{"compound": "NbTiZrN3", "space_group": "Imm2, orthorhombic", "method": "DFT-PBEsol", "bulk modulus B0 [GPa]": 293}
{"compound": "Mg3V2O8 (magnesium orthovanadate)", "space_group": "R-3m, rhombohedral", "method": "DFT-r2SCAN", "bulk modulus B0 [GPa]": 126}
{"compound": "InNiGe", "space_group": "F-43m, cubic", "method": "DFT-PBEsol", "bulk modulus B0 [GPa]": 104}
{"compound": "AlTi3H3", "space_group": "Pm-3n, cubic", "method": "DFT-r2SCAN", "bulk modulus B0 [GPa]": 128}
{"compound": "Ni2Co7", "space_group": "P-31m, trigonal", "method": "DFT-r2SCAN", "bulk modulus B0 [GPa]": 217}
{"compound": "GaCu3", "space_group": "I4/mmm, tetragonal", "method": "DFT-r2SCAN", "bulk modulus B0 [GPa]": 149}
{"compound": "Ru2ScP2", "space_group": "I4/mmm, tetragonal", "method": "DFT-r2SCAN", "bulk modulus B0 [GPa]": 199}
{"compound": "CuTa3", "space_group": "Pm-3n, cubic", "method": "PET-OMAD-S (machine-learned potential)", "bulk modulus B0 [GPa]": 177}
{"compound": "Mg5Ag4Ge", "space_group": "P4/mmm", "method": "DFT-r2SCAN", "bulk modulus B0 [GPa]": 68}
{"compound": "Zn3Mn2Hf", "space_group": "P4/mmm, tetragonal", "method": "PET-OMat-S (machine-learned potential)", "remark": "not the ground state", "bulk modulus B0 [GPa]": 96}
{"compound": "BaRhAuP", "space_group": "P4/nmm", "method": "DFT-r2SCAN", "bulk modulus B0 [GPa]": 78}
{"compound": "Cu6TmCa2Ge6", "space_group": "Fmmm, orthorhombic", "method": "DFT-r2SCAN", "bulk modulus B0 [GPa]": 97}
{"compound": "RhAuS2", "space_group": "R-3m, rhombohedral", "method": "DFT-PBEsol", "bulk modulus B0 [GPa]": 121}
{"compound": "Ba4Ga3Ge", "space_group": "Pmm2", "method": "DFT-r2SCAN", "bulk modulus B0 [GPa]": 25}
{"compound": "CoTi5", "space_group": "P4/mmm, tetragonal", "method": "PET-OMat-S (machine-learned potential)", "bulk modulus B0 [GPa]": 116}
{"compound": "CdLuCsTe3", "space_group": "Cmcm, orthorhombic", "method": "r2SCAN+rVV10", "bulk modulus B0 [GPa]": 23}
{"compound": "SrCaRu4P4", "space_group": "Cmmm", "method": "PET-OMAD-S (machine-learned potential)", "bulk modulus B0 [GPa]": 81}
{"compound": "NbCuGe", "space_group": "I4/mmm", "method": "DFT-r2SCAN", "bulk modulus B0 [GPa]": 178}
{"compound": "Hf3MgB8", "space_group": "P6/mmm, hexagonal", "method": "DFT-r2SCAN", "bulk modulus B0 [GPa]": 218}
{"compound": "NiMn2Te4", "space_group": "Fd-3m", "method": "DFT-r2SCAN", "bulk modulus B0 [GPa]": 52}
{"compound": "C40 TaSi2", "space_group": "P6422", "experiment": "bulk modulus 192.5 GPa (295 K, resonant ultrasound spectroscopy)", "method": "r2SCAN+rVV10", "bulk modulus B0 [GPa]": 199}
{"compound": "In5Co2Ti2Zr2", "space_group": "P2/m, monoclinic", "method": "DFT-r2SCAN", "bulk modulus B0 [GPa]": 100}
{"compound": "Mg2Cs2AsSb", "space_group": "P4mm, tetragonal", "method": "DFT-PBEsol", "bulk modulus B0 [GPa]": 20}
{"compound": "Ni2MgP", "space_group": "Pnma, orthorhombic", "method": "DFT-r2SCAN", "bulk modulus B0 [GPa]": 149}